DFT results

Formula & Space group & Theory & Formation energy per atom [eV/atom] & experimental value \\
\hline
SnAu$_2$Rb$_2$ & C2/c, No. 15 & r2SCAN & -0.33 & - \\
CuBaSO & Pmmm, No. 47 & r2SCAN+D3(BJ)-ATM & -1.34 & - \\
NiLa$_2$ & C2/m, No. 12 & PET-OMat-S (machine-learned potential) & -0.23 & - \\
Cu$_2$GeS$_3$ & Cmc2$_1$, No. 36 & PBEsol & -0.37 & Cu2GeS3 (Cc): formation enthalpy = -213.7 kJ/mol (298 K, EMF with Cu4RbCl3I2 solid electrolyte) \\